DFT results

Q: What does DFT-r2SCAN give for cubic K4PbNp3O12 (potassium lead neptunium oxide) (No. 229) (remark: has imaginary modes)?
A: The most imaginary phonon frequency is -42 cm-1 and the highest phonon frequency is 787 cm-1.

Q: What does r2SCAN+rVV10 give for a film of cubic Ag(110) on hexagonal SrP(10-10)?
A: The shortest distance across is 2.48 Å and the interface dipole is 1.38 eV.

Task: estimate the r2SCAN+D3(BJ)-ATM result for a nanosheet of monoclinic InGeS3 (No. 12) (1 layer).
Answer: cleavage energy 0.24 J/m²

Task: estimate the r2SCAN+U result for rhombohedral Hg2NiTeO6 (No. 148).
Answer: formation energy -0.91 eV per atom

Q: What does DFT-r2SCAN give for NiAs-type SnCu (No. 194)?
A: The formation energy is 0.01 eV per atom.

Task: estimate the r2SCAN+rVV10 result for monoclinic Sb4(P2Se6)3 (No. 14).
Answer: elastic constant (C46) 1.4 GPa

Q: What does DFT-r2SCAN give for monoclinic Gd3Y13O24 (gadolinium yttrium oxide) (No. 5)?
A: The net magnetic moment is 0.17 μB per atom.

Q: What does DFT-HSE06 give for titanium dioxide-II (-1% biaxial strain in the (001) plane)?
A: The calculated smallest direct gap is 4.208 eV.
As measured, unstrained TiO2 (anatase, I41/amd) has a smallest direct gap of 3.98 eV (experiment quoted from earlier work).

Q: What does r2SCAN with HSE06 band edges give for the Cu self-interstitial (Cu_i) in orthorhombic copper(III) oxide (No. 43) (remark: further charges may be stable)?
A: The zero phonon line (electron capture at charge +3) is 1.01 eV, the relaxation energy (electron capture at charge +3) is 0.05 eV, the emission peak if radiative (electron capture at charge +3) is 0.97 eV and the emission width at 300 K (electron capture at charge +3) is 0.12 eV.

Q: What does r2SCAN+rVV10 give for monoclinic Tl2InTaCl8 (thallium indium tantalum chloride) (No. 10)?
A: The hole mass (along b) is 0.23 m_e, the hole mass (at 14° from [101]) is 3.0 m_e and the hole mass (at 21° from the normal to the bc plane) is 22 m_e.

Task: estimate the r2SCAN+U result for rhombohedral Ag2Mn(BO3)2 (No. 148).
Answer: field gradient Vzz (Ag) -2.31 ×10²¹ V/m², field gradient's asymmetry (Ag) 0.00, field gradient Vzz (Mn) 0.32 ×10²¹ V/m², field gradient's asymmetry (Mn) 0.00, quadrupole coupling size (Mn) 2.54 MHz and highest NQR line (Mn) 0.761 MHz

Q: What does DFT-r2SCAN give for orthorhombic intermetallic HfFeZn2 (No. 63)?
A: The states at the Fermi level is 0.60 per eV per atom.